crystal	symmetry	system	theory	remark	result	experiment
NaCl (sodium chloride)	Immm	Te_Cl center, +0.75% (110) epitaxial strain, dopant fraction 1/16	revTPSS	-	calculated widest gap near the Fermi level 3.269 eV; calculated gap between filled and empty levels 0.400 eV	undoped NaCl (phase not stated): band gap = 8.5 eV (approximate, exciton absorption not clearly separated, optical absorption)
hexagonal GST-147	-	Ca_Sb center (site 2 of 2), site fraction 1/12	HSE	-	calculated widest gap near the Fermi level 0.511 eV; calculated gap between filled and empty levels 0.000 eV	GeSb4Te7 (amorphous): optical gap = 0.5 eV (film, optical transmission)
Pb4SSe2Te	P-1	neutral Te-on-S antisite, 32-atom cell	HSE	-	calculated widest gap near the Fermi level 1.065 eV; calculated gap between filled and empty levels 1.065 eV	-
LuF3 (lutetium fluoride)	Pm-3m	V_F^{0} center, cell size N_atoms = 32	DD-r2SCANH	-	calculated widest gap near the Fermi level 7.907 eV; calculated gap between filled and empty levels 3.929 eV; net spin moment of the cell 1 μB	-
Ga3AsSb2	Pmm2	-	r²SCAN	-	calculated widest gap near the Fermi level 0.209 eV; calculated gap between filled and empty levels 0.209 eV	-
SnWO4	P213	Al_Sn center, site fraction 1/4	PBE0	doubtful	calculated widest gap near the Fermi level 2.930 eV	undoped SnWO4 (β, P213): optical gap = 2.91 eV (powder, microcubes)
ordered PbS0.75Se0.25	P-1	-	HSE12s	-	calculated widest gap near the Fermi level 0.725 eV; calculated gap between filled and empty levels 0.725 eV	-
Cu2AgPS4	Pmn21	C_S center (site 1 of 3), site fraction 1/16	r2SCAN0	doubtful	calculated widest gap near the Fermi level 1.812 eV	-
Zn2Sn3MgO6	Pmm2	Sn_i^{0} center, cell size N_atoms = 24	HSE06+D3	-	calculated widest gap near the Fermi level 0.551 eV; calculated gap between filled and empty levels 0.551 eV	-
Zn3HgCd2S6	Pm	-	HSE	-	calculated widest gap near the Fermi level 1.983 eV; calculated gap between filled and empty levels 1.983 eV	-
NiLa2GeO6	C2/m	-	HSE	not the ground state	calculated widest gap near the Fermi level 4.374 eV; calculated gap between filled and empty levels 4.374 eV; largest spin moment on one atom 1.739 μB	-
ordered Cd0.25Zn0.75O	Pmn21	Ag_Cd center, site fraction 1/4	r2SCAN+D3(BJ)-ATM	-	calculated widest gap near the Fermi level 0.553 eV; calculated gap between filled and empty levels 0.000 eV	Cd0.25Zn0.75O (alloy, P63mc): band gap = 2.46 eV (film, near-band-edge luminescence)